Computed values

* Ti2NbC (space group C2/m): DFT-PBEsol (remark: without LO-TO splitting) top optical phonon 659 cm⁻¹
* Ni2AuGa (space group P4/mmm), +1.2% biaxial strain in the (001) plane: DFT-PBEsol (remark: without LO-TO splitting) top optical phonon 240 cm⁻¹
* 2H-BaNiO3 (space group P63/mmc), +3% biaxial strain in the (0001) plane: DFT (r2SCAN) (remark: without LO-TO splitting) top optical phonon 638 cm⁻¹
* SrSn4Se2S3 (space group Immm), cell parameters taken from SrPb4Se2S3: DFT (r2SCAN) (remark: without LO-TO splitting) top optical phonon 199 cm⁻¹
* Si2S3O (space group C2), biaxially strained by +3% in the (010) plane: DFT (r2SCAN) (remark: without LO-TO splitting) top optical phonon 945 cm⁻¹
* Be4Te3O (space group P-43m): DFT (r2SCAN) (remark: without LO-TO splitting) top optical phonon 567 cm⁻¹
* 1T-VS2 (space group P-3m1): rVV10 (remark: without LO-TO splitting) top optical phonon 397 cm⁻¹ [measured: highest zone-centre phonon 390 cm⁻¹ (powder, 5 K, far-infrared absorption in a CsI pellet)]
* RbGdO2 (space group R-3m): DFT (r2SCAN) (remark: without LO-TO splitting) top optical phonon 463 cm⁻¹
* ZnMnFe4O8 (space group F-43m): r²SCAN+U (remark: without LO-TO splitting) top optical phonon 648 cm⁻¹
* MgPb2Sn3Te6 (space group C2/m): PET-OMat-S (machine-learned potential) (remark: without LO-TO splitting) top optical phonon 174 cm⁻¹
* Lu(OH)2Cl (space group Pnma): r²SCAN+rVV10 (remark: without LO-TO splitting) top optical phonon 3708 cm⁻¹
* HfAu2Al (space group P63/mmc): PET-OMat-S (machine-learned potential) (remark: without LO-TO splitting) top optical phonon 269 cm⁻¹
* BiCuO4 (space group Cmmm), biaxially strained by +0.5% in the (001) plane: hybrid DFT (HSE06) (remark: without LO-TO splitting) top optical phonon 705 cm⁻¹
* In6S2Se2Te5 (space group C2/m), cell parameters taken from Sb6S2Se2Te5: r²SCAN+D3(BJ) (remark: without LO-TO splitting) top optical phonon 271 cm⁻¹
* MgAl2B6 (space group P6/mmm): hybrid DFT (HSE06) (remark: without LO-TO splitting) top optical phonon 1006 cm⁻¹
* palmierite-type Ba3Nb2O8 (space group R-3m): DFT (r2SCAN) (remark: has imaginary modes; without LO-TO splitting) top optical phonon 856 cm⁻¹